First-principles data

Task: estimate the HSE result for monoclinic Ca2LaAgTe4 (space group #10).
Answer: theoretical energy band gap 1.25 eV

Task: estimate the HSE result for triclinic C15H11ClO (space group #2).
Answer: theoretical energy band gap 3.01 eV

Q: What does r²SCAN give for tetragonal Rb2AsOF5 (space group #107) (biaxially strained by +1% in the (110) plane)?
A: The theoretical energy band gap is 4.24 eV.

Task: estimate the HSE result for monoclinic RbSnBrF2 (space group #11).
Answer: theoretical energy band gap 3.93 eV

Task: estimate the HSE result for monoclinic Na2CuRhO4 (space group #10).
Answer: theoretical energy band gap 0.45 eV

Q: What does DSH give for monoclinic CdSnGeZnO4 (space group #6)?
A: The theoretical energy band gap is 1.93 eV.

Task: estimate the DSH result for alpha-Mg2C3 (-3.6% biaxial (001) strain at constant perpendicular cell length).
Answer: theoretical energy band gap 3.24 eV

Q: What does HSE give for wurtzite MgO?
A: The theoretical energy band gap is 5.15 eV.
Measurements on MgO (Fm-3m) find a band gap of 7.8 eV.

Task: estimate the HSE result for Al5P3AsSb (space group R3m) (on the lattice of Ga5P3AsSb).
Answer: theoretical energy band gap 0.70 eV

Task: estimate the r²SCAN result for monoclinic Ca2Au2Ga3Al (space group #8) (+1.2% [100] uniaxial strain).
Answer: theoretical energy band gap 0.00 eV

Q: What does HSE give for the (001) tetragonal CaIn2Ir4Sn4 surface (space group #121) (9.6 Å thin film)?
A: The theoretical energy band gap is 0.00 eV.

Task: estimate the HSE result for Ga4In2N2SbAs3 (space group P1).
Answer: theoretical energy band gap 0.00 eV

Q: What does r²SCAN give for trigonal BiInTeO6 (space group #149)?
A: The theoretical energy band gap is 2.65 eV.

Task: estimate the HSE result for NdMnAsO (space group P4/nmm) (remark: 4f levels left out).
Answer: theoretical energy band gap 1.60 eV

Q: What does HSE give for tetragonal CaCu2O4 (space group #141)?
A: The theoretical energy band gap is 2.65 eV.

Q: What does HSE give for rhombohedral ScHf4N5 (space group #166)?
A: The theoretical energy band gap is 0.00 eV.